r2SCAN+rVV10 with HSE06 band edges run on AgZn2AlTe4 (space group I-42m), antisite zinc on the aluminum sublattice (ZnAl), optimal growth conditions for forming the defect finished: defect formation energy at the valence band maximum (q = 0) = 0.88 eV, defect formation energy at the valence band maximum (q = -1) = 0.93 eV
r²SCAN run on BaTaF7 (space group Pa-3) finished: average second-order on-site IFC of Ba atoms = 84 N/m, average second-order on-site IFC of Ta atoms = 725 N/m, average second-order on-site IFC of F atoms = 147 N/m
HSE run on CoMnO4 (space group P2/m) finished: calculated band gap = 2.4 eV
r²SCAN run on Cu2CdSiSe3S (space group Cm) finished: electron DOS effective mass = 0.14 m0, electron effective density of states (Nc) at 300 K = 1.4e+18 cm^-3, spacing of the two lowest CBs = 1.03 eV, hole effective mass mh* = 0.87 m0, valence-band density-of-states effective mass = 1.8 m0, valence band effective density of states Nv at 300 K = 6.2e+19 cm^-3
r2SCAN+rVV10 run on InSn2Te3 (space group Immm) finished: C11 = 70.3 GPa, C12 = 18.5 GPa, C13 = 44.8 GPa, C22 = 114 GPa, C23 = 18.2 GPa, C33 = 70.6 GPa
r²SCAN run on YSc (space group Pnma) finished: resistivity–mean free path product along the worst axis = 29.2 ×10⁻¹⁶ Ω m², spin polarization of the current = 0.0 %
HSE12s run on Hf2CSn MAX phase (space group P63/mmc), +6.75% shear deformation between [1-100] and [0001] finished: DOS near EF (about ±0.2 eV) = 0.306 states/eV per atom, strain energy = 25.95 meV atom⁻¹, shear stress component = 6.889 GPa
GGA-PBEsol run on ordered Cd0.8Hg0.2S0.4Se0.6 (space group R3m) finished: lowest optical phonon frequency at Γ (imaginary shown as negative) = 20.12 1/cm
r2SCAN+SOC run on pyrite-type MgTe2, free holes finished: maximum power factor divided by relaxation time at 300 K = 21 ×10¹⁰ W/(m K² s), maximum power factor divided by relaxation time at 600 K = 43 ×10¹⁰ W/(m K² s), maximum power factor divided by relaxation time at 900 K = 57 ×10¹⁰ W/(m K² s)
r²SCAN run on Cd4ZnS5 (space group R3m), (11-20) surface, ending in Cd4ZnS5 over Cd4ZnS5, from the bulk band edges finished: CBM depth below vacuum = 4.5 eV
r2SCAN+U run on LiBaCu4V3O13 (space group P21/m) finished: largest local moment = 0.70 Bohr magnetons, saturation magnetisation μ_0M_s = 0.00 T, energy of the lowest non-ferromagnetic order relative to the ferromagnetic state = -9 meV per magnetic atom
r²SCAN run on (111)-oriented MgTaCoIr surface (space group F-43m), top layer Mg, then Ir finished: vacuum work function = 3.5 eV
r²SCAN run on Pr2CuO4 (space group Cmce) finished: volume per atom = 13 Å^3/atom; vs expt.: Pr2CuO4 (I4/mmm): volume 13.69 Å³/atom (diffraction)
r²SCAN run on La2YRh (space group Pnma) finished: occupation n_4d per Rh atom = 8.3, occupied Rh 4d band centre relative to EF = -2.66 eV
r²SCAN run on (10-1)-oriented TmP5 surface (space group P21/m), top layer 2 P, then TmP2 finished: vacuum work function = 5.0 eV
r2SCAN+rVV10 run on BaSnAs (space group P4/nmm) finished: C11 = 53.2 GPa, C12 = 42.5 GPa, C13 = 7.3 GPa, C33 = 111 GPa, C44 = 1.6 GPa, C66 = 39.3 GPa